Computed values

| formula | space group | functional | remark | result | measured |
|---|---|---|---|---|---|
| BeB₂O₄ | P2₁/c | DFT-r2SCAN | - | calculated least direct gap 8.88 eV | - |
| La₄Mg₃Co₂ | P2/m | DFT-r2SCAN | - | states at the Fermi level 0.82 per eV per atom | - |
| Hf₅Ga₃ | P6₃/mcm | DFT-r2SCAN | - | elastic constant (C11) 249 GPa; elastic constant (C12) 96.0 GPa; elastic constant (C13) 58.0 GPa; elastic constant (C33) 236 GPa; elastic constant (C44) 78.1 GPa | - |
| trigonal Ca(OH)₂(0001) grown on cubic Al(111) | - | r2SCAN+rVV10 | this method missed its lab check | static permittivity of the film along the normal 4.30 | - |
| La₂Mg₄FeRh | Amm2 | DFT-r2SCAN | - | magnetic moment 0.00 μB per atom | - |
| Fe₂RuPt₉ | P4/mmm | DFT-r2SCAN | - | largest spin moment within a sphere 3.59 μB | - |
| GeS₂ | P4̄m2 | DFT-r2SCAN | - | shear modulus 14 GPa; Young's modulus 34 GPa | GeS2 (amorphous): shear modulus = 6.06 GPa (glass, listed for glass transition range), Young's modulus = 20 GPa |
| Ba₂YGaTe₅ | Cmc2₁ | r2SCAN0 | - | calculated band gap 1.98 eV | band gap = 1.08 eV (powder, diffuse reflectance) |